{"formula": "CsNiBr3", "sg": "P63/mmc", "xc": "r2SCAN+U+rVV10", "calculated lowest direct bandgap [eV]": 2.77}
{"formula": "InO", "sg": "I4/mmm", "xc": "HSEsol", "calculated lowest direct bandgap [eV]": 1.74, "calculated band gap with SOC [eV]": 1.74, "ρ [g/cm^3]": 6.15, "E_hull (compound itself excluded from the hull) [meV/atom]": 7}
{"formula": "KLa(CO3)2", "sg": "C2/c", "xc": "HSE06", "calculated lowest direct bandgap [eV]": 6.21, "calculated band gap with SOC [eV]": 6.21}
{"formula": "Be4Si2O7(OH)2", "sg": "Cmc21", "xc": "HSEsol", "calculated lowest direct bandgap [eV]": 7.94}
{"formula": "CaAs2O6", "sg": "P-31m", "xc": "GW (G0W0@r2SCAN)", "calculated lowest direct bandgap [eV]": 6.98, "quasiparticle weight at the valence band maximum": 0.79, "quasiparticle residue at the bottom of the conduction band": 0.84, "calculated band gap with SOC [eV]": 6.66, "calculated smallest same-k valence-to-conduction gap with SOC [eV]": 6.98}
{"formula": "C9H19O4PSi", "sg": "P2_1", "xc": "r2SCAN+rVV10", "calculated lowest direct bandgap [eV]": 5.15}
{"formula": "CsLa(NH2)4", "sg": "Cc", "xc": "HSE06", "calculated lowest direct bandgap [eV]": 4.10, "calculated band gap with SOC [eV]": 3.96}
{"formula": "NbV3O10", "sg": "P21", "xc": "HSE06", "calculated lowest direct bandgap [eV]": 3.20}
{"formula": "NaSbS2", "sg": "C2/m", "expt.": "NaSbS2 (C2/c): optical gap 1.73 eV (at room temperature, by diffuse reflectance, on a powder); NaSbS2 (alloy, Fm-3m): smallest direct gap 2.0 eV (film, optical absorption)", "xc": "HSE06", "calculated lowest direct bandgap [eV]": 0.87, "calculated band gap with SOC [eV]": 0.85}
{"formula": "Sc(OH)3", "sg": "R-3", "xc": "HSE06", "calculated lowest direct bandgap [eV]": 7.22}
{"formula": "Cs2Ag2ZrS4", "sg": "P42/mcm", "xc": "HSE06", "calculated lowest direct bandgap [eV]": 3.60, "calculated band gap with SOC [eV]": 3.07}
{"formula": "schafarzikite-type NiSb2O4", "xc": "HSE06", "calculated lowest direct bandgap [eV]": 3.18, "calculated band gap with SOC [eV]": 2.99}